Calculated properties

r2SCAN meta-GGA run on Ag5Sb in Cmmm finished: reflectance (450 nm) = 58 %, reflectance (550 nm) = 64 %, reflectance (633 nm) = 63 %, reflectance (650 nm) = 64 %
r2SCAN meta-GGA run on Pd2AgAu in I4/mmm, #139 finished: volume = 16.1 Å³ per atom
r2SCAN+rVV10 run on RbPbCl3 in R-3, #148 finished: nearest neighbours (Pb–Cl) = 2.86 Å, nearest neighbours (Rb–Cl) = 3.20 Å
DFT (PBEsol) run on LiCa2AsO in P4/mmm finished: lowest optical phonon at the zone centre (negative if imaginary) = 108.1 cm⁻¹
r2SCAN+rVV10 run on KRe2O4F7 in P2/c, #13 finished: energy above hull = 0.0 meV/atom, cohesive energy = 4.83 eV/atom, density = 5.27 g/cm³, formation energy with spin-orbit coupling = -2.350 eV/atom
r2SCAN meta-GGA run on Sr2MgOsO6 in I4/m, #87, 189Os Mössbauer spectrum finished: isomer shift against a source of ¹⁸⁹Ir (Os) = -1.03 mm/s
r2SCAN+rVV10 run on SrGd2O4 (001) [Pnma]/P2O5 (100) [Pnma] interface finished: work of separation = 0.249 J/m², shortest distance across = 2.56 Å, interface dipole = 0.535 eV
r2SCAN meta-GGA run on ZnGeO3 in Pmma finished: electron effective mass = 0.32 electron masses
r2SCAN meta-GGA run on SmRhBi in Pnma, #62 finished: states at Fermi level with spin-orbit coupling = 0.57 per eV per atom
r2SCAN with HSE06 band edges run on ordered Mg0.75Zn0.25O in Pmmm, #47, Mg antisite on the Zn site, at the allowed chemical potentials that minimize its formation energy (remark: Its formation energy is below zero at every Fermi level, so either the crystal takes up this defect in bulk, or a competing phase that would limit it isn't listed) finished: formation energy with Fermi level at valence band top (charge 0) = -0.29 eV
r2SCAN+rVV10 run on K2TlPbCl6 in P21/c, #14 finished: states at the Fermi level = 0.18 per eV per atom
PET-OMat-S (machine-learned potential) run on Cu2ZnSiS4 in Pc finished: volume = 18.4 Å³ per atom; vs measured: Cu2ZnSiS4 (Pmn21): volume 18.26 Å³/atom (296 K, diffraction)
r2SCAN+rVV10 shifted to the HSE06 gap run on Cs2Li2NpTe4 in C2/m, #12 finished: refractive index at long wavelengths = 2.46, electronic permittivity = 6.03, refractive index at 589 nm = 2.46, birefringence at long wavelengths = 0.181, birefringence at 589 nm = 0.385, onset of direct absorption at 1 per μm = 1.60 eV
PET-OMat-S (machine-learned potential) run on Pb5Si4C3 in Pm, #6 finished: bulk modulus = 38 GPa
HSE06 hybrid DFT run on SrAg2SiSSe3 in P1, #1 finished: computed band gap = 1.18 eV
r2SCAN+rVV10 run on AgCdGaS3 in Cm, #8 finished: bulk modulus = 67 GPa
r2SCAN+rVV10 run on AgCuIn2Te2Se2 in C2, (120) surface finished: surface energy = 0.47 J/m²
r2SCAN+rVV10 run on Pm-3m ZrRh3(111) on Fm-3m Pt(111) finished: work of separation = 5.06 J/m², shortest distance across = 2.73 Å, contact potential = -1.34 eV
r2SCAN meta-GGA run on Cu3Nb2O8 in P-1, #2 finished: largest atomic moment = 0.66 μB, magnetisation = 0.00 T, lead of parallel spins over the best other order = -11 meV per magnetic atom; vs measured: ordered moment 0.69 μB (triclinic, polar helicoidal magnetic phase, powder, for Cu, 1.6 K)
HSE06 hybrid DFT run on 2H-MoS2 in P63/mmc, F on S's site next to a vacancy of S (remark: shallow levels aren't counted) finished: lowest stable charge = -1 e
HSE06 hybrid DFT run on Ba2LaOsO6 in C2/m, #12 finished: computed band gap = 2.11 eV
rVV10 run on CsTcF6 in Fm-3m, #225 finished: volume = 28.5 Å³ per atom
r2SCAN meta-GGA run on L10 NiZn finished: phonon-limited resistivity at 300 K along the best direction in r2SCAN = 2.55 μΩ cm, ratio of the highest to the lowest resistivity by direction in r2SCAN = 1.95, phonon-limited resistivity at 77 K by Ziman's formula in r2SCAN = 0.59 μΩ cm, rise of the phonon-limited resistivity with temperature at 300 K in r2SCAN = 0.361 % per K, Drude lifetime of the electrons at 300 K in r2SCAN = 31.0 fs, plasma energy in r2SCAN = 6.47 eV
r2SCAN meta-GGA run on K3CaPu2O6 in C2/m, #12 finished: formation energy = -2.74 eV per atom
DFT (PBEsol) run on BaZnAl3, (100) film, ~13 Å thick finished: work function = 3.56 eV
r2SCAN meta-GGA run on LuRu in Pm-3m, #221 finished: interband ε2 (3 eV) = 8.7, interband ε2 (5 eV) = 16
r2SCAN+U run on Ti3O(PO4)3 in P21/m, #11 finished: formation energy = -2.86 eV per atom
r2SCAN with HSE06's shift run on amorphous Si35.2Ca6.7O20.3N37.8 (remark: a learned potential made the glass) finished: computed Tauc gap = 4.856 eV, refractive index at 633 nm = 1.870
r2SCAN meta-GGA run on Sr7O(BO3)4 in C2/c, #15 finished: electron density of states mass = 1.8 m_e, effective density of conduction states at 300 K = 6.2e+19 per cm³, distance to the next conduction band = 0.51 eV, hole mass = 36 m_e, hole density of states mass = 16 m_e, effective density of valence states at 300 K = 1.7e+21 per cm³
r2SCAN+rVV10 run on Ti4AuAsC2 in P-6m2, #187, cell parameters taken from Ti4AuAsN2 finished: density of states within about 0.2 eV of the Fermi level = 0.652 states/eV per atom
r2SCAN meta-GGA run on ZrP in Fm-3m, #225 finished: density = 5.48 g/cm³, cohesive energy = 6.05 eV/atom, states at Fermi level = 0.454 per eV per atom; vs measured: density 5.43 g/cm³ (α, X-ray)
r2SCAN + spin-orbit coupling run on LiCaBi in Pnma, #62 finished: valence spin splitting = 0.00 meV, valence spin splitting coefficient α = 0.00 eV Å, conduction spin splitting = 0.00 meV, conduction spin splitting coefficient α = 0.00 eV Å